r2SCAN+D4 gives chalcopyrite magnesium silicon phosphide a volume of 20.6 Å³/atom. In the lab, it shows a volume of 20.65 Å³/atom (diffraction). HSE06 + spin-orbit coupling predicts that HfNi3 (space group R-3m, no. 166) has a undoped conductivity over relaxation time (a, 300 K) of 110 ×10¹⁸ per Ω m s, a undoped conductivity over relaxation time (a, 600 K) of 120 ×10¹⁸ per Ω m s, a undoped conductivity over relaxation time (a, 900 K) of 120 ×10¹⁸ per Ω m s, a undoped conductivity over relaxation time (c, 300 K) of 170 ×10¹⁸ per Ω m s, a undoped conductivity over relaxation time (c, 600 K) of 160 ×10¹⁸ per Ω m s and a undoped conductivity over relaxation time (c, 900 K) of 160 ×10¹⁸ per Ω m s. r²SCAN predicts that Zr3CoNiPtAl3 (space group P-6, no. 174) has a nearest neighbours (Ni–Al) of 2.44 Å, a nearest neighbours (Zr–Co) of 2.66 Å and a nearest neighbours (Pt–Al) of 2.70 Å. r²SCAN predicts that a neutral Zn vacancy in ZnGa2O4 (space group Imma) (Zn-rich) has a unrelaxed formation energy of 6.70 eV. HSE06 predicts that MnAu5 (space group P-62m, no. 189) (at p = 6 GPa) has a lowest optical phonon at the zone centre (negative if imaginary) of 61.09 cm⁻¹. r2SCAN+rVV10 predicts that a (110)-oriented surface of Ba3BiO (space group Pm-3m, no. 221) (top layer half a plane of Ba, then BaBiO) has a surface energy of 0.51 J/m2. G₀W₀@r2SCAN predicts that Be2B2O5 (space group P2_1, no. 4) (start: r²SCAN) has a least direct gap by G0W0 from r2SCAN of 12.01 eV and an excess of the least direct gap over the band gap by G0W0 from r2SCAN of 0.42 eV. r²SCAN predicts that W6MoCr (space group P4/mmm, no. 123) has a quadrupole coupling size (Cr) of 0.738 MHz and a highest NQR line (Cr) of 0.369 MHz. r²SCAN predicts that ScCo4Cu (space group F-43m) has an energy of formation of -0.08 eV/atom. r2SCAN+D3(BJ)-ATM predicts that IrRhPt10 (space group C2/m) has an energy of formation of 0.02 eV/atom. HSE06 + spin-orbit coupling predicts that Sr2Mg2P3 (space group C2/m, no. 12) has a undoped Seebeck coefficient (600 K) of -46 μV/K and a undoped Seebeck coefficient (900 K) of -42 μV/K. r2SCAN+rVV10 predicts that Ca3As2P (space group P-62m, no. 189) (T = 600 K) has a lattice thermal conductivity within one 100 nm grain (a) of 1.6 W/(m K), a lattice thermal conductivity within one 100 nm grain (b) of 1.6 W/(m K) and a lattice thermal conductivity within one 100 nm grain (c) of 2.0 W/(m K).